DFT results

We ran HSE06 hybrid DFT on NaBiSe2 (space group R-3m) and found that its calculated E_g^dir is 1.83 eV.
We ran HSE06 hybrid DFT on C2H9N4O5P (space group #2) and found that its calculated E_g^dir is 6.40 eV and its bandgap calculated with spin–orbit coupling (SOC) is 6.38 eV.
We ran PBE0 on SrBrF5 (space group P-1) and found that its calculated E_g^dir is 6.39 eV, its bandgap calculated with spin–orbit coupling (SOC) is 6.24 eV, its ρ_calc is 3.31 g/cm³ and its E_compound − E_competing phases is 8 meV atom⁻¹.
When CsICl2 (cesium dichloroiodate) (space group #166) is calculated with HSE06 hybrid DFT, the calculated E_g^dir is 3.63 eV.
When CoIn2GeO6 (space group R3) is calculated with HSE06 hybrid DFT, the calculated E_g^dir is 2.57 eV.
We ran HSE06 hybrid DFT on Fr2RbNbTe4 (francium rubidium niobium telluride) (space group #121) and found that its calculated E_g^dir is 1.88 eV, its bandgap calculated with spin–orbit coupling (SOC) is 1.72 eV and its calculated min. direct gap (incl. SOC) is 1.72 eV.
In experiments on Cu2ZnSiS4 (Pmn21), the smallest direct gap is 3.48 eV (wurtz-stannite, single crystal, E parallel to c, extrapolated to 0 K, piezoreflectance). When Cu2ZnSiS4 (CZSiS) (space group #31) (on the r2SCAN structure) is calculated with an optimally tuned hybrid with spin-orbit coupling, the calculated E_g^dir is 2.95 eV.
We ran HSE06 hybrid DFT on Rb8As2Te (space group #71) and found that its calculated E_g^dir is 0.96 eV, its bandgap calculated with spin–orbit coupling (SOC) is 0.82 eV and its calculated min. direct gap (incl. SOC) is 0.95 eV.
When HgIn2SnBr4 (mercury indium tin bromide) (space group #12) is calculated with HSE06 hybrid DFT, the calculated E_g^dir is 1.68 eV, the bandgap calculated with spin–orbit coupling (SOC) is 1.16 eV and the calculated min. direct gap (incl. SOC) is 1.64 eV.
We ran HSE06 hybrid DFT on MnSnOCl2 (space group #63) and found that its calculated E_g^dir is 3.83 eV and its bandgap calculated with spin–orbit coupling (SOC) is 3.63 eV.
We ran HSE06 hybrid DFT on Li2USnCl8 (lithium uranium tin chloride) (space group #2) and found that its calculated E_g^dir is 2.77 eV.
When CsCuMgF6 (cesium copper magnesium fluoride) (space group #74) is calculated with HSE06 hybrid DFT, the calculated E_g^dir is 3.62 eV.
When Cs3CeY2Te6 (cesium cerium yttrium telluride) (space group #12) is calculated with r2SCAN+rVV10, the calculated E_g^dir is 0.98 eV and the bandgap calculated with spin–orbit coupling (SOC) is 0.92 eV.
In experiments on Ba2YNbO6 (Fm-3m), the band gap is 3.8 eV (powder, diffuse reflectance). When Ba2YNbO6 (barium yttrium niobate) (space group #225) is calculated with GW (G₀W₀@r2SCAN), the calculated E_g^dir is 4.95 eV, the quasiparticle renormalization factor Z at the VBM is 0.76, the QP weight at the CBM is 0.81, the bandgap calculated with spin–orbit coupling (SOC) is 4.92 eV and the calculated min. direct gap (incl. SOC) is 4.92 eV.
We ran HSE06 hybrid DFT on Rb3Ca2BiO6 (rubidium calcium bismuth oxide) (space group #12) and found that its calculated E_g^dir is 3.34 eV, its bandgap calculated with spin–orbit coupling (SOC) is 3.24 eV and its calculated min. direct gap (incl. SOC) is 3.36 eV.
We ran HSE06 hybrid DFT on Hg2BeTe3 (mercury beryllium telluride) (space group #36) and found that its calculated E_g^dir is 1.19 eV, its ρ_calc is 7.28 g/cm³ and its E_compound − E_competing phases is 22 meV atom⁻¹.
When Li8CuN3 (lithium copper nitride) (space group #12) is calculated with HSE06 hybrid DFT, the calculated E_g^dir is 1.87 eV and the bandgap calculated with spin–orbit coupling (SOC) is 1.40 eV.
We ran HSE06 hybrid DFT on Na3Bi2ScS6 (sodium bismuth scandium sulfide) (space group #12) and found that its calculated E_g^dir is 2.77 eV, its bandgap calculated with spin–orbit coupling (SOC) is 1.98 eV and its calculated min. direct gap (incl. SOC) is 2.20 eV.
We ran HSE06 hybrid DFT on C2H3O7PU (space group #14) and found that its calculated E_g^dir is 4.29 eV, its bandgap calculated with spin–orbit coupling (SOC) is 4.12 eV and its calculated min. direct gap (incl. SOC) is 4.13 eV.
When Y3BeCrS7 (yttrium beryllium chromium sulfide) (space group #173) is calculated with HSE06 hybrid DFT, the calculated E_g^dir is 2.13 eV.
When Ba2BeN2 (barium beryllium nitride) (space group #139) is calculated with HSE06 hybrid DFT, the calculated E_g^dir is 1.71 eV and the bandgap calculated with spin–orbit coupling (SOC) is 1.65 eV.
We ran HSE06 hybrid DFT on LiFeBr4 (lithium iron bromide) (space group #82) and found that its calculated E_g^dir is 3.03 eV.
When lammerite (copper(II) orthoarsenate) is calculated with HSE06 hybrid DFT, the calculated E_g^dir is 3.87 eV.
We ran HSE06 hybrid DFT on C22H26Cl2N6Pd (space group #2) and found that its calculated E_g^dir is 4.09 eV and its bandgap calculated with spin–orbit coupling (SOC) is 3.99 eV.